Computed values

PdTeI2 (P-1) by r²SCAN+rVV10 shifted to the HSE06 gap -> long-wavelength index of refraction 3.95, clamped-ion dielectric permittivity ε(∞) 15.6, refractive index at 589 nm 4.27, long-wavelength Δn 1.024, Δn at 589 nm 1.318, photon energy hν at the 1 per micron onset of direct absorption 1.21 eV
Ag$_3$TaI$_2$F$_6$ (C2/m) by r²SCAN shifted to the HSE06 gap -> long-wavelength index of refraction 1.88, clamped-ion dielectric permittivity ε(∞) 3.52, refractive index at 589 nm 1.93, long-wavelength Δn 0.118, Δn at 589 nm 0.133, Abbe number V$_d$ 24
wurtz-stannite Ag$_2$CdSiS$_4$ by r²SCAN shifted to the HSE06 gap -> long-wavelength index of refraction 2.36, clamped-ion dielectric permittivity ε(∞) 5.55, refractive index at 589 nm 2.49, long-wavelength Δn 0.069, Δn at 589 nm 0.072, photon energy hν at the 1 per micron onset of direct absorption 2.64 eV
Rb2B10O14(OH)4·H2O (P-1) by r²SCAN shifted to the HSE06 gap -> long-wavelength index of refraction 1.52, clamped-ion dielectric permittivity ε(∞) 2.31, refractive index at 589 nm 1.53, long-wavelength Δn 0.063, Δn at 589 nm 0.065, Abbe number V$_d$ 85
Cm(OH)$_2$Br (P2$_1$/m) by r²SCAN shifted to the HSE06 gap -> long-wavelength index of refraction 1.93, clamped-ion dielectric permittivity ε(∞) 3.71, refractive index at 589 nm 1.96, long-wavelength Δn 0.056, Δn at 589 nm 0.058, Abbe number V$_d$ 43
K$_3$PrPm$_2$O$_6$ (C2/m) by r²SCAN shifted to the HSE06 gap -> long-wavelength index of refraction 1.84, clamped-ion dielectric permittivity ε(∞) 3.38, refractive index at 589 nm 1.87, long-wavelength Δn 0.090, Δn at 589 nm 0.098, Abbe number V$_d$ 37
Tl$_3$CaCd$_2$F$_9$ (P-3m1) by r²SCAN shifted to the HSE06 gap -> long-wavelength index of refraction 1.73, clamped-ion dielectric permittivity ε(∞) 2.98, refractive index at 589 nm 1.76, long-wavelength Δn 0.001, Δn at 589 nm 0.001, Abbe number V$_d$ 35
W$_2$MoSe$_4$S$_2$ (P3m1) by r²SCAN+rVV10 shifted to the HSE06 gap -> long-wavelength index of refraction 3.42, clamped-ion dielectric permittivity ε(∞) 11.7, refractive index at 589 nm 4.21, long-wavelength Δn 0.738, Δn at 589 nm 1.492, photon energy hν at the 1 per micron onset of direct absorption 1.89 eV
KLi(NH$_2$)$_2$ (Pnma) by r²SCAN+rVV10 shifted to the HSE06 gap -> long-wavelength index of refraction 1.64, clamped-ion dielectric permittivity ε(∞) 2.68, refractive index at 589 nm 1.66, long-wavelength Δn 0.018, Δn at 589 nm 0.021, Abbe number V$_d$ 40
tin disulfide (R-3m) by r²SCAN+rVV10 shifted to the HSE06 gap -> long-wavelength index of refraction 2.58, clamped-ion dielectric permittivity ε(∞) 6.66, refractive index at 589 nm 2.74, long-wavelength Δn 0.160, Δn at 589 nm 0.182, photon energy hν at the 1 per micron onset of direct absorption 2.76 eV [measured: SnS2 (CdI2 type, P-3m1): size of the birefringence = 0.69 (single crystal, at 690 nm); SnS2 (P-3m1): refractive index = 2.85 (at 589 nm, middle principal value), electronic permittivity = 5.7 (along c)]
Ba$_2$(OH)$_2$ICl (P3m1) by r²SCAN shifted to the HSE06 gap -> long-wavelength index of refraction 1.74, clamped-ion dielectric permittivity ε(∞) 3.03, refractive index at 589 nm 1.77, long-wavelength Δn 0.023, Δn at 589 nm 0.023, Abbe number V$_d$ 34
Na$_3$Pa$_2$NbN$_6$ (C2/m) by r²SCAN shifted to the HSE06 gap -> long-wavelength index of refraction 2.62, clamped-ion dielectric permittivity ε(∞) 6.86, refractive index at 589 nm 2.85, long-wavelength Δn 0.574, Δn at 589 nm 0.731, photon energy hν at the 1 per micron onset of direct absorption 2.86 eV